Calculated properties

According to HSE06, triclinic ThTe2Br2 [P-1, #2] has a computed band gap of 1.9 eV.

At the HSE06@PBE level, BeZnSeTe [P3m1] (-1.5% biaxial strain in the (0001) plane) shows a computed band gap of 2.3 eV.

According to HSE06, orthorhombic BiHg2F5 [Pmc21, #26] has a computed band gap of 3.6 eV.

At the GGA-PBEsol level, cubic Cs2AuSbCl6 [Fm-3m, #225] (remark: doubtful: the gap is so narrow that the bands may be crossed or inverted) shows a computed band gap of 0.0 eV.

According to DD-r2SCANH, rhombohedral CaCN2 [R-3m, #166] has a computed band gap of 6.1 eV.

At the MS2 level, orthorhombic NaCr2O4 [Imma, #74] (remark: not the ground state) shows a computed band gap of 0.0 eV.

According to r²SCAN, rhombohedral ZnFe3O6 [R3, #146] has a computed band gap of 0.6 eV.

At the r²SCAN level, Mo3Ir [Pm-3n] (on the lattice of Nb3Ir) shows a computed band gap of 0.0 eV. In experiments on unstrained Mo3Ir (Pm-3n), the band gap is 0 eV (a metal, no gap).

At the r2SCAN+rVV10 level, orthorhombic Cs2LiAlSb2 [Ibam, #72] shows a computed band gap of 1.3 eV.

At the GGA-PBE level, TaMo [Pm-3m] shows a computed band gap of 0.0 eV.

At the PBE+D3(BJ) level, GaP ((001) biaxial strain, ε = -2.25%) shows a computed band gap of 1.3 eV. As measured, GaP (F-43m) has a band gap of 2.24 eV (p-type).

At the GGA-PBE level, trigonal Li3CoAl2 [P-3m1, #164] shows a computed band gap of 0.0 eV.

At the DD-r2SCANH with spin-orbit coupling level, NaTaXe2Cl6 [Fm-3m] shows a computed band gap of 4.9 eV.

At the HSE03 level, a (0 1 0)-oriented monoclinic SnGeTe2 surface [Cm, #8] (film thickness 8.6 Å) shows a computed band gap of 0.7 eV.

According to r²SCAN, Ra2GaPN4 [I-4] has a computed band gap of 3.0 eV.

At the r2SCANh level, rhombohedral CsFe(CO3)2 [R-3, #148] shows a computed band gap of 3.0 eV.